The electron affinity of arsenic is 0.80 eV.

What is the electron affinity of selenium? It is 2.02 eV.